NiZn (L1_0, P4/mmm, Z = 1, small primitive tetragonal cell) | measured | volume of the unit cell 24.53 Å³
TiS (P63/mmc, 4 atoms per cell, diffraction) | measured | volume of the unit cell 60.13 Å³